Calculated properties

Within r²SCAN+rVV10, C16H12BrClO2S (space group P-1, no. 2) is found to have a principal EFG component Vzz at the S site of -19.6 ×10²¹ V/m², an EFG asymmetry (S) of 0.17, an unsigned quadrupole coupling constant (QCC) of S of 32.9 MHz, a max. NQR freq. (S) of 16.5 MHz, a principal EFG component Vzz at the Br site of 74.4 ×10²¹ V/m² and an EFG asymmetry (Br) of 0.08.
Within HSE06, LiNaAl2Se4 (space group I-42m, no. 121) is found to have a formation energy from the elements of -1.16 eV per atom.
Within r²SCAN+U, LiFeMo2O8 (space group P-1, no. 2) is found to have a maximum local spin magnetic moment μ_spin within a sphere of 3.99 μ_B. In experiments on it, the ordered moment is 4.23 μB (for Fe, 1.5 K, neutron powder diffraction).
Within PBEsol, ScRh4In3 (space group Pmmm, no. 47) (-1.5% uniaxial strain parallel to [010]) is found to have an average DOS within approximately ±0.2 eV of the Fermi level of 0.269 states/eV per atom, a strain energy of 1.750 meV atom⁻¹ and an axial stress under uniaxial loading (tensile positive) of -2.126 GPa.
RbAu(IO3)4 (space group C2) was studied in r²SCAN (remark: signs depend on the cell's orientation), where its piezoelectric coefficient e14 equals 0.17 C m⁻², its piezoelectric coefficient e16 equals -0.30 C m⁻², its piezoelectric coefficient e21 equals -0.34 C m⁻², its piezoelectric coefficient e22 equals -0.28 C m⁻², its piezoelectric coefficient e23 equals -0.46 C m⁻² and its piezoelectric coefficient e25 equals -0.01 C m⁻².
Within r²SCAN, NaFeN (space group P21/c, no. 14) is found to have a principal EFG component Vzz at the Na site of -1.08 ×10²¹ V/m², an EFG asymmetry (Na) of 0.56, an unsigned quadrupole coupling constant (QCC) of Na of 2.73 MHz, a max. NQR freq. (Na) of 1.43 MHz, a principal EFG component Vzz at the Fe site of 8.10 ×10²¹ V/m² and an EFG asymmetry (Fe) of 0.90.
Sc4GeN3 (space group P63/mmc) was studied in r²SCAN, where its interband contribution to ε2 at 0.5 eV equals 29, its interband contribution to ε2 at 0.75 eV equals 27, its interband contribution to ε2 at 1 eV equals 25, its interband contribution to ε2 at 1.25 eV equals 25, its interband contribution to ε2 at 1.5 eV equals 18 and its interband contribution to ε2 at 2 eV equals 7.0.
SrAlNbO5 (space group C2/c) was studied in r²SCAN, where its Al–O nearest-neighbor distance equals 1.77 Å, its Nb–O nearest-neighbor distance equals 1.95 Å and its Sr–O nearest-neighbor distance equals 2.44 Å.
Within r²SCAN, La4VOSe6 (space group P63mc, no. 186) is found to have a principal EFG component Vzz at the V site of -0.45 ×10²¹ V/m², an EFG asymmetry (V) of 0.08, an unsigned quadrupole coupling constant (QCC) of V of 0.566 MHz, a max. NQR freq. (V) of 0.121 MHz, a principal EFG component Vzz at the O site of 0.70 ×10²¹ V/m² and an EFG asymmetry (O) of 0.05.
Within r²SCAN, Mg15Hf (space group P-6m2, no. 187) is found to have a mean atoms-in-molecules (AIM) basin volume for Mg of 18.0 Å^3 and a mean atoms-in-molecules (AIM) basin volume for Hf of 88.7 Å^3.
Within RPA@r²SCAN, Zr2CrAg (space group P4/mmm) is found to have a formation energy from the elements of 0.05 eV per atom.
Within r²SCAN with spin–orbit coupling, C10H24AlN3 (space group P-1) is found to have a spin-orbit-induced spin splitting in the valence band of 0.00 meV, a valence-band spin-splitting strength αv of 0.00 eV Å, a conduction band spin-splitting energy of 0.00 meV and a spin-splitting parameter α of the conduction band of 0.00 eV Å.
AgZnInTe3 (space group C222, no. 21) was studied in r²SCAN, where its theoretical bandgap equals 0.56 eV.
YHf2F11 (space group Ibam, no. 72) (calculated at 300 K) was studied in r²SCAN, where its median mean free path (MFP) of heat-conducting phonons equals 3.0 nm, its median group velocity of heat-carrying phonons equals 2.4 km/s and its median phonon lifetime (heat-carrying modes) equals 1.3 ps.
Na2CoFeF8 (space group Cmmm, no. 65) was studied in r²SCAN+U shifted to the HSE06 gap, where its zero-frequency electronic refractive index equals 1.50, its high-frequency dielectric constant equals 2.24, its optical constant n at 589 nm equals 1.52, its long-wavelength birefringence equals 0.139, its birefringence at a wavelength of 589 nm equals 0.157 and its V-number equals 33.
Within r²SCAN, Y2RhPt3Ga4 (space group P-4m2, no. 115) is found to have a Drude plasma frequency of 4.48 eV, a r.m.s. Fermi speed of 4.68 ×10⁵ m/s, a bulk resistivity × electron mean free path of 13.2 ×10⁻¹⁶ Ω m², a minimum plasma frequency of 3.79 eV, a plasma frequency along the direction where it is highest of 4.79 eV and a ρ0λ along the best axis of 11.8 ×10⁻¹⁶ Ω m².
In6AlAs6Bi (space group R3m, no. 160) was studied in HISS, where its theoretical bandgap equals 0.00 eV.
Al2TeSe2 (space group I41md, no. 109) was studied in r²SCAN+rVV10 shifted to the HSE06 gap, where its direct absorption onset at α = 1 μm⁻¹ equals 3.44 eV, its theoretical absorption edge offset above Eg equals 0.15 eV, its direct absorption onset at α = 10 μm⁻¹ equals 3.62 eV, its direct-transition absorption coefficient α(589 nm) equals 0.00 per μm and its limiting efficiency of a 0.5-micrometre-thick solar cell based on the direct absorption spectrum equals 1.5 %.
Within BEEF-vdW, zircon-type yttrium chromate(V) is found to have an atomic volume of 13.6 A^3/atom. Measurements on it find a volume of 13.17 Å³/atom (diffraction).
Within HSE06, CaIn3Bi2 (001) (space group C2/c, no. 15) (d_slab = 17.9 Å) is found to have a theoretical bandgap of 0.00 eV.
V2WRh9 (space group P4/mmm, no. 123) was studied in r²SCAN, where its V–Rh nearest-neighbor distance equals 2.65 Å, its dNN(Rh–Rh) equals 2.67 Å and its W–Rh nearest-neighbor distance equals 2.68 Å.
TmPd2Sn (space group Fm-3m) was studied in r²SCAN, where its absorption cross section per unit volume of a small sphere in water from 400 to 700 nm equals 25 μm²/μm³ and its absorption cross section per unit volume of a small sphere in water from 700 to 1350 nm equals 5.9 μm²/μm³.
La2GeS5 (space group P21/c) was studied in r²SCAN+rVV10, where its conduction-band effective mass equals 1.80 m_0.
SmOBr (samarium oxybromide) (space group P4/nmm, no. 129) (calculated at 300 K) was studied in r²SCAN+rVV10, where its cubic-to-harmonic force ratio in percent at classical thermal displacements equals 14, its four-phonon share of heat-carrying phonon scattering in per cent equals 9 and its percent of lattice heat conduction due to interband phonon tunneling equals 2.
Within r²SCAN, Ti4GeSi3 (space group P21/m, no. 11) (calculated at 600 K) is found to have a median mean free path (MFP) of heat-conducting phonons of 32 nm, a median group velocity of heat-carrying phonons of 4.0 km/s and a median phonon lifetime (heat-carrying modes) of 6.8 ps.
The (11-24) surface of Ba2Zn2Sb2O (space group P63/mmc) was studied in r²SCAN+rVV10, where its surface energy equals 0.82 J m⁻².
BaRh2Ge2 (001) (space group I4/mmm, no. 139) was studied in r²SCAN, where its surface energy equals 0.78 J m⁻².
ZrTiNi (space group P4/nmm, no. 129) was studied in HSE03, where its theoretical bandgap equals 0.00 eV.
The (103) surface of TlNbSe3 (space group Pnma) was studied in r²SCAN+rVV10, where its surface energy equals 0.39 J m⁻².
Ca5CoO6 (space group C2/m) was studied in r²SCAN+U, where its √⟨u_a²⟩ of O at 298 K equals 0.081 Å, its rms displacement of O along the b axis at 298 K equals 0.082 Å and its u_rms of O along c at 298 K equals 0.082 Å.
Within PBEsol with spin–orbit coupling, LaPtIn (space group P-62m) is found to have a resistivity ρ at 300 K of 66.0 μΩ cm.
Within r²SCAN, Gd4Zr3O12 (space group P1) is found to have a C44 of 74.9 GPa, a C55 of 89.1 GPa, a C66 of 82.3 GPa, a C14 of -7.2 GPa, a C15 of -0.6 GPa and a C16 of 0.4 GPa.